First-principles data

At the PBEsol level, Ti<sub>2</sub>CN in No. 123 (1/1 superlattice) shows an e-ph resistivity at 300 K (I ∥ ab) of 14.87 μΩ-cm, a c-axis electron-phonon resistivity at 300 K of 12.54 μΩ-cm, an electron-phonon coupling parameter of 0.451 and an electron MFP at 300 K of 7.313 nm.
In experiments on unstrained IrO2 (rutile, P42/mnm), the resistivity is 28 μΩ cm (single crystal, in the basal plane, 300 K, resistivity) and the resistivity is 49 μΩ cm (single crystal, along c, 300 K, resistivity). According to r2SCAN, rutile IrO<sub>2</sub> ((001) in-plane biaxial strain of +2.4%) has an e-ph resistivity at 300 K (I ∥ ab) of 8.770 μΩ-cm, a c-axis electron-phonon resistivity at 300 K of 15.75 μΩ-cm, an electron-phonon coupling parameter of 0.181 and an electron MFP at 300 K of 12.96 nm.
Experimentally, CaSi2 (R-3m) has a resistivity of 33.2 μΩ cm (3-layer polytype, polycrystal, 273 K). At the r2SCAN level, 3R-CaSi2 in R-3m (remark: doubtful) shows an e-ph resistivity at 300 K (I ∥ ab) of 50.04 μΩ-cm, a c-axis electron-phonon resistivity at 300 K of 33.19 μΩ-cm, an electron-phonon coupling parameter of 0.157 and an electron MFP at 300 K of 15.20 nm.
According to PBEsol, ordered Hf<sub>0.5</sub>Ti<sub>0.5</sub>N in No. 123 (1/1 superlattice) (remark: doubtful) has an e-ph resistivity at 300 K (I ∥ ab) of 20.59 μΩ-cm, a c-axis electron-phonon resistivity at 300 K of 16.80 μΩ-cm and an electron-phonon coupling parameter of 0.877.
At the PBEsol level, the Pt-Cu compound Pt<sub>3</sub>Cu in No. 187 shows an e-ph resistivity at 300 K (I ∥ ab) of 7.102 μΩ-cm, a c-axis electron-phonon resistivity at 300 K of 12.17 μΩ-cm, an electron-phonon coupling parameter of 0.364 and an electron MFP at 300 K of 7.855 nm.
Experiment gives NbB2 (P6/mmm) at ambient pressure a resistivity of 32 μΩ cm (300 K) and an electron–phonon coupling constant of 0.36 (polycrystal, by McMillan's formula, McMillan formula from calorimetric Tc and Debye temperature). Experiment gives NbB2 (hexagonal, P6/mmm) at ambient pressure a resistivity of 32 μΩ cm. According to PBEsol, AlB2-type NbB<sub>2</sub> (at p = 4 GPa) has an e-ph resistivity at 300 K (I ∥ ab) of 8.084 μΩ-cm, a c-axis electron-phonon resistivity at 300 K of 7.807 μΩ-cm, an electron-phonon coupling parameter of 0.664 and an electron MFP at 300 K of 8.168 nm.
Experiment gives VN (Fm-3m) a resistivity of 85.9 μΩ cm and an electron–phonon coupling constant of 0.54 (by McMillan's formula, Coulomb parameter 0.11). Experiment gives VN (fcc, Fm-3m) a resistivity of 85 μΩ cm. According to r2SCAN, WC-type VN (remark: doubtful) has an e-ph resistivity at 300 K (I ∥ ab) of 19.22 μΩ-cm, a c-axis electron-phonon resistivity at 300 K of 21.34 μΩ-cm, an electron-phonon coupling parameter of 0.055 and an electron MFP at 300 K of 38.51 nm.
At the PBEsol level, NiAs-type ScTe shows an e-ph resistivity at 300 K (I ∥ ab) of 57.51 μΩ-cm, a c-axis electron-phonon resistivity at 300 K of 35.95 μΩ-cm, an electron-phonon coupling parameter of 0.377 and an electron MFP at 300 K of 4.043 nm.
Experimentally, unstrained LaRhSi3 (BaNiSn3-type tetragonal, I4mm) has an electron–phonon coupling constant of 0.5 (ceramic, by McMillan's formula, specific heat with McMillan inversion). According to PBEsol, lanthanum rhodium silicide (LaRhSi<sub>3</sub>) in No. 107 (at the lattice parameters of LaRhGe<sub>3</sub>) has an e-ph resistivity at 300 K (I ∥ ab) of 36.41 μΩ-cm, a c-axis electron-phonon resistivity at 300 K of 38.88 μΩ-cm, an electron-phonon coupling parameter of 0.521 and an electron MFP at 300 K of 5.560 nm.
According to PBEsol, the Ti-Ag compound Ti<sub>2</sub>Ag in No. 139 has an e-ph resistivity at 300 K (I ∥ ab) of 29.89 μΩ-cm, a c-axis electron-phonon resistivity at 300 K of 20.85 μΩ-cm, an electron-phonon coupling parameter of 0.420 and an electron MFP at 300 K of 5.952 nm.
According to PBEsol, Li2PdH2 in I4/mmm has an e-ph resistivity at 300 K (I ∥ ab) of 7.495 μΩ-cm, a c-axis electron-phonon resistivity at 300 K of 96.21 μΩ-cm, an electron-phonon coupling parameter of 0.160 and an electron MFP at 300 K of 33.62 nm.
As measured, NaAlGe (P4/nmm) has a resistivity of 300 μΩ cm (anti-PbFCl type, tetragonal, single crystal, in the basal plane, 300 K, four-terminal resistivity). At the PBEsol level, sodium aluminum germanide (NaAlGe) in No. 129 (remark: doubtful) shows an e-ph resistivity at 300 K (I ∥ ab) of 82.75 μΩ-cm, a c-axis electron-phonon resistivity at 300 K of 2058 μΩ-cm, an electron-phonon coupling parameter of 0.349 and an electron MFP at 300 K of 6.248 nm.
In experiments on VB2 (P6/mmm), the resistivity is 23 μΩ cm (AlB2 type) and the resistivity is 13 μΩ cm. At the PBEsol level, AlB2-type VB<sub>2</sub> shows an e-ph resistivity at 300 K (I ∥ ab) of 8.437 μΩ-cm, a c-axis electron-phonon resistivity at 300 K of 6.305 μΩ-cm, an electron-phonon coupling parameter of 0.307 and an electron MFP at 300 K of 9.890 nm.
In experiments on unstrained W (Im-3m), the resistivity is 5.5 μΩ cm (293 K) and the electron–phonon coupling constant is 0.28 (bulk value). In experiments on unstrained W (bcc, Im-3m), the resistivity is 5.49 μΩ cm (293 K). At the PBEsol level, W in Im-3m (-1% biaxial strain in the (111) plane) shows an e-ph resistivity at 300 K (I ∥ ab) of 4.921 μΩ-cm, a c-axis electron-phonon resistivity at 300 K of 5.028 μΩ-cm, an electron-phonon coupling parameter of 0.298 and an electron MFP at 300 K of 17.48 nm.
In the lab, unstrained ZrN (Fm-3m) shows an electron–phonon coupling constant of 0.627 (by McMillan's formula from the critical temperature). In the lab, unstrained ZrN (cubic (A1), Fm-3m) shows a resistivity of 13.6 μΩ cm. In the lab, unstrained ZrN (fcc, Fm-3m) shows a resistivity of 21 μΩ cm. According to r2SCAN, rock-salt ZrN in No. 225 ((001)-plane biaxial strain: -2.25%, cell clamped out of plane) has an e-ph resistivity at 300 K (I ∥ ab) of 11.10 μΩ-cm, a c-axis electron-phonon resistivity at 300 K of 14.38 μΩ-cm, an electron-phonon coupling parameter of 0.781 and an electron MFP at 300 K of 5.628 nm.
When TaAl3 (I4/mmm) is measured, the resistivity is 141.9 μΩ cm. According to r2SCAN, D022 TaAl3 in I4/mmm (remark: doubtful) has an e-ph resistivity at 300 K (I ∥ ab) of 22.65 μΩ-cm, a c-axis electron-phonon resistivity at 300 K of 23.73 μΩ-cm, an electron-phonon coupling parameter of 0.107 and an electron MFP at 300 K of 34.17 nm.
In experiments on unstrained MgB2 (AlB2 type, P6/mmm), the resistivity is 8 μΩ cm (273 K). In experiments on unstrained MgB2 (P6/mmm), the resistivity is 16 μΩ cm (single crystal, 270 K, approximate) and the electron–phonon coupling constant is 0.9 (by McMillan's formula, from measured Tc and average phonon energy, mu* = 0.1 assumed). At the r2SCAN level, AlB2-type MgB<sub>2</sub> in No. 191 (+1.6% strain applied along the [0001] axis) shows an e-ph resistivity at 300 K (I ∥ ab) of 7.012 μΩ-cm, a c-axis electron-phonon resistivity at 300 K of 7.171 μΩ-cm, an electron-phonon coupling parameter of 0.699 and an electron MFP at 300 K of 17.44 nm.
At the PBEsol level, Cu2Al3 in P-3m1 (+2% biaxial strain in the (0001) plane) shows an e-ph resistivity at 300 K (I ∥ ab) of 9.352 μΩ-cm, a c-axis electron-phonon resistivity at 300 K of 11.77 μΩ-cm, an electron-phonon coupling parameter of 0.327 and an electron MFP at 300 K of 13.88 nm.
Measurements on unstrained TiN (face-centred cubic, Fm-3m) find a resistivity of 25 μΩ cm (298 K). Measurements on unstrained TiN (fcc, Fm-3m) find a resistivity of 21.7 μΩ cm (293 K). At the PBEsol level, rock-salt TiN (+3.6% strain applied along the [001] axis) shows an e-ph resistivity at 300 K (I ∥ ab) of 14.96 μΩ-cm, a c-axis electron-phonon resistivity at 300 K of 26.41 μΩ-cm, an electron-phonon coupling parameter of 0.812 and an electron MFP at 300 K of 3.622 nm.
At the r2SCAN level, tungsten niobium carbide (WNbC<sub>2</sub>) in No. 187 shows an e-ph resistivity at 300 K (I ∥ ab) of 23.39 μΩ-cm, a c-axis electron-phonon resistivity at 300 K of 95.40 μΩ-cm, an electron-phonon coupling parameter of 0.591 and an electron MFP at 300 K of 3.825 nm.
At the PBEsol level, Pt2Al3 in P-3m1 (at 10 GPa) shows an e-ph resistivity at 300 K (I ∥ ab) of 4.586 μΩ-cm, a c-axis electron-phonon resistivity at 300 K of 7.980 μΩ-cm, an electron-phonon coupling parameter of 0.154 and an electron MFP at 300 K of 33.24 nm.
In experiments on unstrained Cu (Fm-3m), the resistivity is 1.72 μΩ cm (OFHC copper) and the electron–phonon coupling constant is 0.08 (femtosecond pump-probe reflectivity). In experiments on unstrained Cu (fcc, Fm-3m), the resistivity is 1.69 μΩ cm (298 K). According to PBEsol, Cu in Fm-3m (-0.8% biaxial strain in the (001) plane) has an e-ph resistivity at 300 K (I ∥ ab) of 1.656 μΩ-cm, a c-axis electron-phonon resistivity at 300 K of 1.651 μΩ-cm, an electron-phonon coupling parameter of 0.117 and an electron MFP at 300 K of 40.66 nm.
According to PBEsol, niobium zirconium nitride (NbZr<sub>3</sub>N<sub>4</sub>) in No. 187 has an e-ph resistivity at 300 K (I ∥ ab) of 73.12 μΩ-cm, a c-axis electron-phonon resistivity at 300 K of 13.52 μΩ-cm, an electron-phonon coupling parameter of 0.484 and an electron MFP at 300 K of 5.135 nm.
At the r2SCAN level, hafnium zirconium nitride (HfZr<sub>2</sub>N<sub>3</sub>) in No. 164 shows an e-ph resistivity at 300 K (I ∥ ab) of 16.92 μΩ-cm, a c-axis electron-phonon resistivity at 300 K of 18.01 μΩ-cm, an electron-phonon coupling parameter of 0.872 and an electron MFP at 300 K of 4.514 nm.